{"compound": "Ti-W-Mo-Co compound TiWMoCo", "space_group": "Imm2", "system": "with the lattice vectors of TiNbMoCo", "method": "DFT-PBEsol", "total magnetic moment per atom [μB/atom]": 0.25}
{"compound": "alpha-ThSi2-type calcium disilicide", "method": "DFT (r2SCAN)", "atomic volume [Å^3/atom]": 20.5, "expt.": "CaSi2 (P-3m1): volume = 22.25 Å³/atom (diffraction)"}
{"compound": "α-zirconium oxide phosphate", "method": "DFT (r2SCAN)", "electron effective mass m* along a direction tilted 3° from the reciprocal axis a* [m_e]": 1.2, "electron effective mass me* along the b direction [m_e]": 1.6, "electron effective mass at 3° from the c axis [m_e]": 25}
{"compound": "HgBe2Se3", "space_group": "Cc", "method": "r2SCAN+rVV10", "hydrogenic donor binding energy [meV]": 24.5, "hydrogenic donor radius [Å]": 25.7, "static dielectric constant for point-charge screening": 11.5}
{"compound": "Be6OS5", "space_group": "P31m", "system": "+0.8% biaxial strain parallel to (0001)", "method": "r2SCAN+D3(BJ)", "softest optical mode frequency at q = 0 (negative if unstable) [cm-1]": 182.5, "average ε∞": 4.878, "isotropically averaged refractive index n(λ → ∞)": 2.209, "birefringence n∥ − n⊥ relative to the optic axis": 0.016}
{"compound": "Cr2AlC(0001)/cubic CdSe(110) stack", "method": "r2SCAN+rVV10 with HSE06 band edges", "remark": "this method failed a lab check: a barrier's change between two metals on one substrate", "Ec − EF at the interface [eV]": 0.22, "EF − Ev at the interface [eV]": 1.17}
{"compound": "Gd3CI3", "space_group": "P21/m", "method": "r2SCAN+rVV10", "shear elastic modulus [GPa]": 26.1, "tensile modulus [GPa]": 63.0, "Poisson's ratio": 0.21, "density ρ [g/cm3]": 7.16, "bulk modulus B [GPa]": 35.2, "universal anisotropy index (5G_V/GR + KV/KR − 6)": 0.25}
{"compound": "KNa2P", "space_group": "Pmmn", "method": "r2SCAN0", "calculated lowest direct bandgap [eV]": 1.784}
{"compound": "strontium bismuth americium oxide (Sr2BiAmO6)", "space_group": "P2_1/c", "method": "DFT (r2SCAN)", "EFG tensor eigenvalue Vzz for Sr [×10²¹ V/m²]": -5.45, "strontium electric field gradient (EFG) asymmetry parameter": 0.37, "magnitude of e²qQ/h at the Sr site [MHz]": 40.2, "highest Sr NQR frequency [MHz]": 6.62, "EFG tensor eigenvalue Vzz for Bi [×10²¹ V/m²]": 4.72, "bismuth electric field gradient (EFG) asymmetry parameter": 0.67}
{"compound": "monoclinic ZrO2", "space_group": "P21/c", "method": "DFT (r2SCAN)", "convex hull distance ΔE_hull [meV per atom]": 0.0, "cohesive energy (E_coh) [eV per atom]": 7.53, "density ρ [g/cm3]": 5.78, "expt.": "cohesive energy = 7.59 eV per atom (atomization enthalpy at 298 K, from measured heats, thermochemical cycle), density = 5.7 g/cm³ (baddeleyite, specific gravity)"}
{"compound": "CaLaAu2", "space_group": "P21/m", "method": "DFT (r2SCAN)", "plasma frequency [eV]": 3.28, "Fermi velocity vF (rms) [×10⁵ m/s]": 3.89, "product of resistivity and mean free path [×10⁻¹⁶ Ω m²]": 19.3, "lowest free-carrier plasma energy [eV]": 3.00, "maximum plasma energy ħω_p [eV]": 3.46, "resistivity × MFP along the best axis [×10⁻¹⁶ Ω m²]": 17.1}
{"compound": "P6/mmm TaB2(10-11) on P42/mnm TiO2(100)", "method": "r2SCAN+rVV10", "remark": "this method failed a lab check: work of separation", "separation work [J/m²]": 1.18}
{"compound": "Pb15Tm8CdSb8O48", "space_group": "P1", "system": "(011) surface", "method": "DFT (r2SCAN)", "specific surface energy [J/m²]": 0.84}
{"compound": "Ba2Mg(BO3)2", "space_group": "R-3m", "system": "Mg on Ba's site, in the growth that favours it most", "method": "r2SCAN with HSE06 band edges", "E_f(q = -1, EF = E_VBM) [eV]": 6.44, "E_f(q = -2, EF = E_VBM) [eV]": 11.99}
{"compound": "hcp Sc", "space_group": "P63/mmc", "method": "r2SCAN+rVV10", "K0 [GPa]": 58, "expt.": "bulk modulus = 56.6 GPa (CRC Handbook value)"}
{"compound": "scandium zinc gallium silicide (ScZnGaSi)", "space_group": "Pmmm", "method": "DFT (r2SCAN)", "unscreened free-electron (Drude) plasma energy [eV]": 6.80, "smallest principal Drude plasma energy ħω_p [eV]": 6.61, "energy of the lowest plasmon mode [eV]": 15.42, "plasmonic quality factor −ε1/ε2 at 633 nm": 0.12, "solar absorptance of an opaque sample [%]": 34, "T_lum (film thickness 10 nm) [%]": 13}
{"compound": "silver cadmium oxide (Ag2CdO4)", "space_group": "I4_1/a", "method": "DFT-PBEsol", "average electron effective mass [m_e]": 2.78}
{"compound": "copper gallium germanide (CuGaGe)", "space_group": "F-43m", "system": "(110) slab, film thickness 8.2 Å", "method": "DFT (r2SCAN)", "mean nearest-neighbour distance [Å]": 2.486, "z_max − z_min of the slab's atomic positions [Å]": 6.273, "smallest interatomic separation [Å]": 2.430}
{"compound": "Y-Ni-Pt-Zn compound Y3NiPt2Zn3", "space_group": "P-62m", "method": "PBEsol + SOC", "plasma energy ħω_p [eV]": 3.5, "root-mean-square Fermi velocity [×10⁶ m/s]": 0.34, "N(EF) for both spins [per eV per atom]": 0.79, "electron–phonon coupling constant λ": 0.55, "transport electron-phonon coupling constant": 0.56, "phonon energy at 50% of the integrated transport EPC strength λtr [meV]": 13}
{"compound": "thallium calcium chloride (Tl2Ca3Cl8)", "space_group": "C2/m", "method": "r2SCAN+rVV10", "convex hull distance ΔE_hull [meV per atom]": 44, "cohesive energy (E_coh) [eV per atom]": 3.97, "density ρ [g/cm3]": 3.29, "formation energy with SOC [eV per atom]": -2.261}
{"compound": "WSi2 on ZnSe(001)", "method": "DFT (r2SCAN)", "interfacial energy γ [J/m²]": 2.31}
{"compound": "lithium strontium lanthanum telluride (LiSr2LaTe4)", "space_group": "P2/m", "method": "r2SCAN+rVV10", "hole effective mass at 15° from [101] [m_e]": 0.54, "hole effective mass at 15° from [10−1] [m_e]": 1.1, "hole effective mass along b [m_e]": 1.5}
{"compound": "Sc-Ru-Zn compound Sc5Ru4Zn", "space_group": "P4/mmm", "method": "DFT (r2SCAN)", "interband imaginary permittivity ε″ at 0.5 eV": 48, "interband imaginary permittivity ε″ at 0.75 eV": 14, "interband imaginary permittivity ε″ at 1 eV": 8.5, "interband imaginary permittivity ε″ at 1.25 eV": 6.8, "interband imaginary permittivity ε″ at 1.5 eV": 8.2, "interband imaginary permittivity ε″ at 2 eV": 11}
{"compound": "Ra2CoMoO6", "space_group": "Fm-3m", "method": "r2SCAN+U", "enthalpy of formation [eV per atom]": -2.40}